DFT results

rock-salt CsF in Fm-3m, -2% biaxial strain parallel to (001) by GLLB-SC (remark: doubtful) -> effective mass of electrons 0.44 m_e
ordered Ga$_{0.5}$In$_{0.5}$N in P-4m2 by GGA-PBEsol (remark: doubtful: the gap is so narrow that the bands may be inverted) -> effective mass of electrons 0.05 m_e
antifluorite Li$_{2}$Te in Fm-3m by GGA-PBEsol -> effective mass of electrons 0.35 m_e
zinc-blende CdSe in F-43m, +1% (001) biaxial strain, out-of-plane dimension fixed by GGA-PBEsol -> effective mass of electrons 0.05 m_e [measured: CdSe (F-43m): electron mass = 0.119 m_e (film, doped, 10.5 nm, 4.2 K, cyclotron resonance)]
Al1 B2 N3 in Cmc2$_{1}$ by DFT-LDA -> effective mass of electrons 0.46 m_e
Ag1 Br6 In1 Mg1 in P312 by r²SCAN -> effective mass of electrons 0.49 m_e
hexagonal Li$_{3}$P in P6$_{3}$/mmc, +1.5% biaxial strain parallel to (11-20) by GGA-PBE -> effective mass of electrons 0.31 m_e
Mg1 O1 in Fm-3m, -1.6% uniaxial deformation along [001] by PBE+D3 -> effective mass of electrons 0.36 m_e
Hf1 O6 Pb1 Sn1 Sr1 in Pmmm by r²SCAN -> effective mass of electrons 0.53 m_e
ordered Ge$_{0.0625}$Si$_{0.9375}$ in P3m1, +1.2% shear deformation between [0001] and [11-20] by GGA-PBEsol (remark: doubtful: the gap is so narrow that the bands may be inverted) -> effective mass of electrons 0.28 m_e
As1 C1 Na1 O1 in R3m by DFT-LDA -> effective mass of electrons 0.59 m_e
Bi1 Na1 S2 in I4$_{1}$/amd by r2SCAN+rVV10 -> effective mass of electrons 0.17 m_e
Br4 Cl2 Cs2 Sn1 in I4/mmm by GGA-PBEsol -> effective mass of electrons 0.40 m_e
RbLaS2 in R-3m by TASK -> effective mass of electrons 0.79 m_e
Cd1 Pb1 Se2 in P-4m2 by r2SCAN+SOC -> effective mass of electrons 0.32 m_e
luzonite Ga$_{0.75}$Al$_{0.25}$As by DFT-LDA -> effective mass of electrons 0.05 m_e
w-BN, P = 5 GPa by GGA-PBEsol -> effective mass of electrons 0.41 m_e
AgGaAsCl in I212121 by rSCAN -> effective mass of electrons 0.13 m_e
Ag3 Cl4 Rb1 in Pm-3m by GGA-PBEsol -> effective mass of electrons 0.28 m_e
F6 Na1 Sb1 in Fm-3m, +1.5% uniaxial deformation along [111] by TPSS -> effective mass of electrons 0.97 m_e
Cu1 In3 S5 in C222 by r²SCAN -> effective mass of electrons 0.20 m_e
Cl2 In2 S4 Zr1 in P-3m1 by r²SCAN -> effective mass of electrons 0.87 m_e
ordered GaTe$_{0.25}$Se$_{0.75}$ in P3m1, +1% biaxial strain parallel to (0001) by PBE+D3(BJ) (remark: doubtful: the gap is so narrow that the bands may be inverted) -> effective mass of electrons 0.07 m_e
Ga1 In3 S1 Se3, sheet, under an in-plane biaxial strain of +0.75% by r²SCAN -> effective mass of electrons 0.22 m_e